DFT results

| formula | space group | system | method | remark | result | observed |
|---|---|---|---|---|---|---|
| CaNd3ON3 | P4/mmm | - | r2SCAN | - | density 6.68 g cm⁻³; formation energy ΔE_cp relative to the most competing phases 35 meV/atom | - |
| D019 trititanium aluminide | - | at 1.5 GPa | PBEsol | - | lowest q = 0 optical phonon frequency ν_opt (minus sign if imaginary) 143.0 cm^-1 | - |
| Cu | Fm-3m | - | PBE+D3 | - | volume per atom 11.4 Å³/atom | volume = 11.58 Å³/atom (diffraction) |
| Rb2OsO4 | #139 | - | r2SCAN+rVV10 | - | volume per atom 15.2 Å³/atom | - |
| RuCu2Al | #225 | - | PET-OMAD-S (machine-learned potential) | without LO-TO splitting | top zone-centre optical mode 275 cm^-1 | - |
| thallium hexafluorophosphate | #148 | - | r2SCAN | - | calculated electronic band gap 6.64 eV | - |
| AgHg2AsBr2 | #33 | - | r2SCAN, averaged at 300 K | - | avg. m_h* 2.54 m_0 | - |
| Y6WO12 | #148 | - | PBE | - | density 5.78 g cm⁻³; formation energy ΔE_cp relative to the most competing phases -13 meV/atom; atomisation energy per atom 7.08 eV/atom | Y6WO12 (Fm-3m): density = 6000 kg/m³ |